{"compound": "Sr₂MgZn₄Ge₃", "space_group": "P4̄m2", "method": "r²SCAN", "V/N [Å³/atom]": 21}
{"compound": "SrPtCuGa₂", "space_group": "P4/nmm", "method": "r²SCAN", "V/N [Å³/atom]": 19}
{"compound": "Hg2Zn4S3Se3", "space_group": "P3m1", "system": "+1% uniaxial strain along [0001]", "method": "DFT-LDA", "V/N [Å³/atom]": 22}
{"compound": "RhPb₂", "space_group": "I4/mcm", "method": "r²SCAN", "V/N [Å³/atom]": 22, "experiment": "volume = 21.64 Å³/atom (diffraction)"}
{"compound": "La₂AgAl₇", "space_group": "P4mm", "method": "vdW-DF-C09", "V/N [Å³/atom]": 21}
{"compound": "CdHgGeSe₄", "space_group": "I4̄", "method": "MACE-MPA-0 (machine-learned potential)", "V/N [Å³/atom]": 28}
{"compound": "Ni₂FePdO₆", "space_group": "R3", "method": "r2SCAN+U", "V/N [Å³/atom]": 10}
{"compound": "CsMnBr₃", "space_group": "P6₃/mmc", "method": "r²SCAN", "remark": "not the ground state", "V/N [Å³/atom]": 33, "experiment": "volume = 32.76 Å³/atom (diffraction)"}
{"compound": "Tl₂PdCl₃Br", "space_group": "Amm2", "method": "rVV10", "V/N [Å³/atom]": 31}
{"compound": "Nb₈Re", "space_group": "I4/mmm", "method": "GGA-PBEsol", "V/N [Å³/atom]": 17}
{"compound": "Mo₆MgCd", "space_group": "P4̄m2", "system": "2:2 superlattice", "method": "HSE", "V/N [Å³/atom]": 16}
{"compound": "SrCaBi4O8", "space_group": "Cm", "method": "HSE06+D3", "V/N [Å³/atom]": 18}